Simulation summary

With r²SCAN+rVV10, we obtain for ScTeI in Pmmn an energy above the ground-state hull of 5 meV atom⁻¹, an energy of cohesion of 4.16 eV atom⁻¹, a density ρ of 4.93 g cm⁻³ and a formation energy per atom including spin-orbit coupling of -1.421 eV atom⁻¹.
With r²SCAN+rVV10, we obtain for TlAgTe in Pnma an energy above the ground-state hull of 0.0 meV atom⁻¹, an energy of cohesion of 2.92 eV atom⁻¹, a density ρ of 8.79 g cm⁻³ and a formation energy per atom including spin-orbit coupling of -0.198 eV atom⁻¹. As measured, TlAgTe (Pnma) has a formation enthalpy of -62.8 kJ/mol, or -0.217 eV/atom (298 K, EMF).
Calculations on InTeI in P21/c with r²SCAN+rVV10 yield a nearest-neighbour In–I distance of 2.74 Å and a nearest-neighbour In–Te distance of 2.80 Å.
With r²SCAN, we obtain for Ru<sub>6</sub>AgCo in P2/m, No. 10 an average volume per atom of 13.8 Å3/atom.